First-principles data

1. MgBe$_2$BaB$_2$O$_6$F$_2$ (P-3): PET-OMat-S (machine-learned potential) shear modulus (VRH average) 69.27 GPa, Hill-averaged Young's modulus 168.8 GPa, single-crystal elastic constant C11 285.2 GPa, single-crystal elastic constant C12 79.99 GPa, single-crystal elastic constant C13 34.41 GPa, single-crystal elastic constant C33 122.6 GPa
2. MgBaSi$_2$ (Pnma): r2SCAN first-neighbor distance r(Si–Si) 2.36 Å, Mg–Si nearest-neighbor distance 2.76 Å, Ba–Si nearest-neighbor distance 3.25 Å
3. Cd$_7$PbCl$_{12}$F$_6$ (P312), (0001) surface: G0W0@r2SCAN, with the vacuum from r2SCAN surface IP (G0W0) 9.91 eV, E$_{vac}$ − E$_{CBM}$ (G_0W_0) 5.86 eV
4. Sc$_2$CeK$_2$S$_6$ (C2/m): r2SCAN+rVV10 electric field gradient V$_{zz}$ at Sc 0.48 ×10²¹ V/m², scandium electric field gradient (EFG) asymmetry parameter 0.28, Sc quadrupolar coupling magnitude 2.56 MHz, position of the highest-frequency peak in the scandium NQR spectrum 0.544 MHz
5. B2 ThTe: the RPA on the bulk modulus (on r2SCAN's orbitals) bulk modulus in the random-phase approximation 97 GPa; vs lab value: bulk modulus = 102 GPa (high-pressure X-ray diffraction)
6. Cu$_2$Pt$_3$Pd$_2$ (C2/m): r2SCAN ε″ (interband, 0.5 eV) 182, ε″ (interband, 0.75 eV) 100, ε″ (interband, 1 eV) 59, ε″ (interband, 1.25 eV) 41, ε″ (interband, 1.5 eV) 30, ε″ (interband, 2 eV) 19
7. LiMgCr(PO4)2 (Cm), temperature: 300: Boltzmann equation in the hybrid HSE06 mean ratio of phonon linewidth to phonon frequency at 300 K from the Boltzmann equation with HSE06 force constants 2.32 %, wave-like tunneling fraction of κ$_L$ at 300 K from the Boltzmann transport equation with HSE06 5.61 %
8. ZnCu$_8$Ge$_2$ (Immm): r2SCAN volume per atom 13 Å3/atom
9. film of cubic GaAs(100) on tetragonal ZnGeAs$_2$(100), coincidence cell 2: r2SCAN+rVV10 min. cross-interface atomic distance 2.40 Å
10. monoclinic HfO2 (P21/c), W on Hf's site next to interstitial O: PBE0 (remark: W_Hf–O_i(-2) is lower with its parts further apart) complex binding energy for W$_{\mathrm{Hf}}^{0}$ + O$_{\mathrm{i}}^{2-}$ -> (W$_{\mathrm{Hf}}$–O$_{\mathrm{i}}$)$^{2-}$ (energy cost of separating the pair) -0.22 eV
11. Li4AgAu3O4 (C2/m): r2SCAN static dielectric constant 14
12. Au$_4$AgPd (C2/m): r2SCAN (remark: elastically unstable) stiffness coefficient c$_{46}$ 31.4 GPa
13. ReFeNa$_2$O$_6$ (R-3): r2SCAN+U ΔE to next VB (same spin) 0.00 eV
14. ordered Hg$_{0.75}$Cd$_{0.25}$O (I-42m), (105) surface: r2SCAN E$_{surf}$ 0.4 J/m²
15. Bi$_2$Se$_2$S (R3m), vanadium-on-bismuth substitution, 3a (0, 0, 0.2), allowed μ$_i$ giving the lowest defect ΔH$_f$: r2SCAN+rVV10 with HSE06 band edges energy of formation for net charge +2 with the electron chemical potential at the VBM 0.03 eV, energy of formation for net charge +1 with the electron chemical potential at the VBM 0.48 eV, energy of formation for net charge 0 with the electron chemical potential at the VBM 0.94 eV, energy of formation for net charge -1 with the electron chemical potential at the VBM 1.88 eV
16. RhTl$_3$F$_7$ (P1): HSE06 size of the largest magnetic moment inside any rhodium atomic sphere 0.58 μ_B
17. ordered Mg$_{0.5}$Hg$_{0.5}$Te (I-42d), electron transport: HSE06+SOC thermopower at 900 K for a doping level of 1e+18 cm⁻³ -380 μV K⁻¹, thermopower at 900 K for a doping level of 1e+19 cm⁻³ -196 μV K⁻¹, thermopower at 900 K for a doping level of 1e+20 cm⁻³ -77 μV K⁻¹
18. Sr2HfVC2N2 (P63/mmc): r2SCAN volume per atom 14 Å3/atom
19. Zr$_2$ScAs$_3$ (C2/m): r2SCAN mean Bader charge on scandium atoms 1.62 e, mean Bader charge on zirconium atoms 1.64 e, mean Bader charge on arsenic atoms -1.63 e
20. Ga$_2$PdO$_5$ (C2/m): r2SCAN+rVV10 heat of formation -1.5 eV/atom
21. InPt$_4$La (F-43m): PBEsol+SOC energy below which phonons contribute half of the electrical resistivity at 77 K 5.4 meV
22. CsNaTe (F-43m): r2SCAN (remark: doubtful) directional harmonic mean hole mass ⟨1/m$_h$*⟩⁻¹ 1.957 mₑ
23. Ga4SnO8 (C2/m), at 300 K: r2SCAN 50% quantile of the κ$_L$-weighted phonon frequency distribution for a 100 nm grain size 114 cm⁻¹, 90% quantile of the κ$_L$-weighted phonon frequency distribution for a 100 nm grain size 248 cm⁻¹
24. KCs$_2$HS$_2$O$_8$ (C2/m): PBEsol volume per atom 17 Å3/atom